[experimental] YTaO4 (P2/c, powder, 298 K): Enthalpy of formation from Y2O3 and Ta2O5 at 25 °C, per mole of YTaO4, of the unchanged P2/c M' phase; negative is exothermic, uncertainty ±3.4. The fergusonite M phase (C2/c type) gives -91.8, the same within error: value = -91.6 kJ/mol
[experimental] AlN (Fm-3m, film): Heat released (positive = exothermic) when the rock-salt solid solution Al0.55Ti0.45N (45% of Al replaced by Ti) decomposes into rock-salt TiN and wurtzite AlN; integral of the whole DSC curve, so it also includes recovery of growth defects and recrystallisation: value = 35.3 kJ/mol